B1 ClLi | DFT (r2SCAN) | dimensionless Fröhlich coupling strength for electrons 3.10 | conduction-band polaron binding energy 161 meV | m*_pol (electron) 0.91 mₑ | Fröhlich electron-phonon coupling parameter for holes 7.64 | mean longitudinal optical phonon energy 50 meV
MgZnHfO4 (P4122) | a hybrid's calculation of manganese's light (HSE06 ΔSCF on r2SCAN+U's structure, scaled to measurement) | Mn²⁺ emission energy 2.44 eV
C12H8ClNO2S2 (#2) | r2SCAN+rVV10 | mean Bader charge on carbon atoms 0.00 e | mean Bader charge on hydrogen atoms 0.09 e | mean Bader charge on oxygen atoms -0.50 e | mean Bader charge on nitrogen atoms 0.32 e | mean Bader charge on sulfur atoms 0.11 e | mean Bader charge on chlorine atoms -0.27 e
CaCu4Sn (F-43m) | DFT (r2SCAN) | ρ_calc 7.39 g/cm³ | energy above the convex hull of competing phases 46 meV/atom | crystal binding energy relative to isolated atoms 3.69 eV/atom | DOS at the Fermi level 0.03 per eV per atom
lanthanum palladium germanide La2PdGe (#38) | DFT (r2SCAN) | absolute value of the nuclear quadrupole coupling constant of germanium 23.8 MHz | highest nuclear quadrupole resonance frequency of germanium 3.80 MHz
platinum zinc arsenide Pt5ZnAs (#123), (100) surface plane, terminated by a half layer of Pt2Zn over Pt3As | DFT (r2SCAN) | WF 5.0 eV
intermetallic Ca2Ru2Ga3 (#12) | DFT (r2SCAN) | real part of the dielectric function at 633 nm -4.0 | imaginary relative permittivity (2nk) at 633 nm 16
intermetallic Hf2Pt2GaBi (#43) | DFT (r2SCAN) | average volume per atom 21 Å^3/atom
A15 GaNb3 | DFT-PBEsol | magnetization M 0.0 μ_B/atom
intermetallic Ca3CuAl3Sn2 (#189) | DFT (r2SCAN) | average interband ε₂ between 800 and 2500 nm 35
Rb3Dy3US8 (R-3m) | r2SCAN+rVV10 | main component V_zz of the EFG tensor at Rb -6.19 ×10²¹ V/m² | Rb-site field-gradient asymmetry parameter 0.48 | absolute value of the nuclear quadrupole coupling constant of rubidium 20.0 MHz | highest nuclear quadrupole resonance frequency of rubidium 10.4 MHz
Li3Nb7O19 (P63/m) | DFT (r2SCAN) | electron density-of-states effective mass 2.0 mₑ | CB effective density of states at 300 K 7e+19 per cm³ | energy separation to the next conduction band 0.17 eV | hole mass 2.9 mₑ | hole DOS mass m_dh 6.9 mₑ | effective density of states in the valence band at 300 K 4.6e+20 per cm³
Co2PSi3 (#115) | DFT (r2SCAN) | ρλ figure of merit along the worst transport axis 14.4 ×10⁻¹⁶ Ω m²
strontium calcium neptunium nitride Sr3CaNp2N6 (#12) | DFT (r2SCAN) | n(Np 6d) per atom summed over filled states 1.9 | band center ε_6d − E_VBM of occupied Np states -2.96 eV | n(Np 5f) per atom summed over filled states 3.8 | band center ε_5f − E_VBM of occupied Np states -1.18 eV | n(N 2p) per atom summed over filled states 4.2 | band center ε_2p − E_VBM of occupied N states -2.33 eV
intermetallic Nb2Ni2Ir (#127) | DFT (r2SCAN) | DOS at E_F with SOC 0.39 per eV per atom | E_coh (SOC) 6.04 eV/atom
scandium nickel iridium boride ScNi2IrB (#123) | DFT (r2SCAN) | bare intraband plasma frequency ħω_p 3.78 eV | lowest plasmon energy 15.42 eV | solar absorptance of an opaque sample 48 % | T_vis of a 10 nm film 23 % | spectral width of the indefinite-permittivity range 0.00 eV | average interband ε₂ between 800 and 2500 nm 24
Cu2HgS3SeSi (#8) | WC | harmonic mean of the directional hole effective masses 0.315 mₑ
Ag2ZnO4 (I41/a), electrons | r2SCAN + spin-orbit coupling (remark: The undoped crystal's own electrons and holes change the coefficient by 10 μV/K or more up to 10¹⁹ per cm³ at 900 K, and the second set's often at heavier doping and lower temperature too. Those values hang on the gap, and on giving electrons and holes the same relaxation time. r2SCAN usually makes a gap too narrow. HSE06 gives these bands a gap of 2.18 eV) | Seebeck coefficient at 900 K and a carrier concentration of 1e+18 cm⁻³ -205 μV/K | Seebeck coefficient at 900 K and a carrier concentration of 1e+19 cm⁻³ -532 μV/K | Seebeck coefficient at 900 K and a carrier concentration of 1e+20 cm⁻³ -417 μV/K | Seebeck coefficient at 900 K and a carrier concentration of 1e+21 cm⁻³ -219 μV/K
C7H9NO4S (#2) | r2SCAN+rVV10 | dE_g/dP -169 meV/GPa | calculated slope of E_g versus the natural logarithm of volume 3.13 eV | calculated slope of the minimum direct gap vs. ln(V/V_0) 2.86 eV | bulk modulus B 18.5 GPa
YAu4Ag2 (I4/mmm) | DFT (LDA) | E_f -0.4 eV/atom
Cl4KOV (#5) | r2SCAN+rVV10 | ΔE_hull 0.0 meV/atom | crystal binding energy relative to isolated atoms 3.88 eV/atom | ρ_calc 2.61 g/cm³
Al4P6S18 (#5) | r2SCAN+rVV10 and r2SCAN (remark: signs depend on the cell's orientation) | e34 coefficient 0.01 C/m² | e36 coefficient 0.00 C/m²
Ba2Ga (I4/mcm) | PET-MAD-S 1.6 (machine-learned potential) | softest optical mode frequency at q = 0 (negative if unstable) -60.31 cm⁻¹
CsGeKSe3 (#12) | r2SCAN+rVV10 | electron density-of-states effective mass 1.0 mₑ | CB effective density of states at 300 K 2.7e+19 per cm³ | energy separation to the next conduction band 0.76 eV | hole mass 2.4 mₑ | hole DOS mass m_dh 4.4 mₑ | effective density of states in the valence band at 300 K 2.3e+20 per cm³
strontium calcium zinc arsenide SrCaZnAs2 (#36), conduction electrons | r2SCAN + spin-orbit coupling (remark: The undoped crystal's own electrons and holes change the coefficient by 10 μV/K or more up to 10¹⁸ per cm³ at 900 K, and the second set's often at heavier doping and lower temperature too. Those values hang on the gap, and on giving electrons and holes the same relaxation time. r2SCAN usually makes a gap too narrow. HSE06 gives these bands a gap of 1.24 eV) | maximum S²σ/τ at 300 K 4.3 ×10¹⁰ W/(m K² s) | maximum S²σ/τ at 600 K 13 ×10¹⁰ W/(m K² s) | maximum S²σ/τ at 900 K 22 ×10¹⁰ W/(m K² s)
intermetallic ScZrAu2Ga2 (#187), (10-10) surface plane, terminated by a half layer of Au over ScZr | DFT (r2SCAN) | WF 4.5 eV
magnesium zinc oxide MgZn3O4 (#31) | DFT (r2SCAN) | average linear thermal expansion coefficient at 300 K 4.4 10⁻⁶/K | average linear thermal expansion coefficient between 300 and 1000 K 6.0 10⁻⁶/K | α_L (full QHA, 300 K) 4.4 10⁻⁶/K | mean Gruneisen coefficient γ(300 K) 0.66 | isochoric temperature derivative of pressure at 300 K 1.8 MPa/K | zero-point volume expansion 0.76 % of volume
HfZrO4 (Pc), Al on Zr's site next to Si on Hf's site, an ordered alloy | DFT (r2SCAN) | binding energy for Al_{Zr}^{-1} + Si_{Hf}^{+1} ⇌ (Al_{Zr}–Si_{Hf})^{0} (energy cost of separating the pair) 0.65 eV | binding energy for Al_{Zr}^{-1} + Si_{Hf}^{0} ⇌ (Al_{Zr}–Si_{Hf})^{-1} (energy cost of separating the pair) 0.55 eV
barium titanium oxide BaTiO3 (#38), +5.4% shear deformation between [001] and [010] | HISS+SOC | calculated E_g^dir 4.777 eV; vs experiment: unstrained BaTiO3 (tetragonal, P4mm): smallest direct gap = 3.05 eV (single crystal, 298 K, from k^2 extrapolation, optical absorption edge)
lanthanum iron oxide La4Fe6O15 (#8) | DFT (r2SCAN) | average volume per atom 14 Å^3/atom
nickel tin phosphide Ni21Sn2P6 (#225) | DFT (r2SCAN) | n(Ni 3d) per atom summed over filled states 8.9 | Ni 3d-band center vs. E_F (occupied states) -2.22 eV | n(Sn 5s) per atom summed over filled states 1.5 | Sn 5s-band center vs. E_F (occupied states) -8.55 eV | n(Sn 5p) per atom summed over filled states 3.0 | Sn 5p-band center vs. E_F (occupied states) -4.30 eV
Li2GeSe3 (Cc) | DFT (r2SCAN) | average volume per atom 24 Å^3/atom